DFT results

crystal, space group, case, theory, result, observed
Ba2 Ga1 Te5 Y1, No. 36, -, B3LYP, volume 39 Å³ per atom, "volume = 34.73 Å³/atom (153 K, diffraction)"
Cu5 Pt2 Zn1, No. 139, -, HSE12, volume 13 Å³ per atom, -
Al2 C2 N1 Ti5, No. 166, -, r2SCAN, mean Bader charge (Ti) 1.49 e; mean Bader charge (Al) -0.83 e; mean Bader charge (C) -1.94 e; mean Bader charge (N) -1.91 e, -
Cl6 K2 Pu1, No. 164, -, HLE17, largest spin moment on one atom 4.656 μB, -
Hf9InAl2, P4/mmm, -, r2SCAN, permittivity at 633 nm (ε1) -0.83; permittivity at 633 nm (ε2) 30, -
Cu2 Ge1 Sn1 Y2, No. 187, in the La₂Cu₂GeSn lattice, SevenNet-l3i5 (machine-learned potential), lowest optical phonon at the zone centre (negative if imaginary) -55.48 cm⁻¹, -
Ag1 Al3 Ge2 La3, No. 189, -, r2SCAN, permittivity at 633 nm (ε1) 2.0; permittivity at 633 nm (ε2) 25, -
Ag3 Al1, No. 187, -, PET-OMAD-S (machine-learned potential), volume 16 Å³ per atom, -
Ca8 Rh2 Sn1, No. 12, -, r2SCAN, colour CIELAB (L*) 76; colour CIELAB (a*) 2; colour CIELAB (b*) 7; colour CIELAB (C*) 7, -
Cu1 Ga1 Ge2 La1, No. 119, -, r2SCAN, field gradient Vzz (La) 5.34 ×10²¹ V/m²; field gradient's asymmetry (La) 0.00; quadrupole coupling size (La) 26.6 MHz; highest NQR line (La) 5.70 MHz; field gradient Vzz (Cu) -1.87 ×10²¹ V/m²; field gradient's asymmetry (Cu) 0.00, -
Cl1 I1 K1, No. 8, -, AM05, mean electronic relative permittivity 3.265; long-wavelength refractive index (mean over directions) 1.807, -
Ba2BiSnS5, Cmc21, -, r2SCAN+rVV10, plasma frequency 2.31 eV; rms Fermi velocity 5.64 ×10⁵ m/s; resistivity times mean free path 69.4 ×10⁻¹⁶ Ω m²; lowest plasma frequency 0.20 eV; highest plasma frequency 3.96 eV; resistivity times mean free path along best axis 24.8 ×10⁻¹⁶ Ω m², -
Fe4 Ge1 O8, No. 160, -, r2SCAN, bulk modulus 171 GPa, -
Ca2 Mo1 O6 Zr1, No. 14, -, r2SCAN+U shifted to the HSE06 gap, refractive index at 589 nm (at 43° from c) 1.93; refractive index at 589 nm (at 55° from c) 2.11; refractive index at 589 nm (at 43° from b) 2.28, -
Ru2 Se1 Te3, No. 6, -, r2SCAN+rVV10, shear modulus 30.6 GPa; Young's modulus 76.7 GPa; Poisson ratio 0.25; density 7.96 g/cm³; hydrostatic bulk modulus 36.9 GPa; universal anisotropy index 3.4, -
Dy1 Ge1 Ti1, No. 129, -, r2SCAN, plasma frequency 2.82 eV; rms Fermi velocity 4.15 ×10⁵ m/s; resistivity times mean free path 26.4 ×10⁻¹⁶ Ω m²; lowest plasma frequency 1.75 eV; highest plasma frequency 3.23 eV; resistivity times mean free path along best axis 20.5 ×10⁻¹⁶ Ω m², -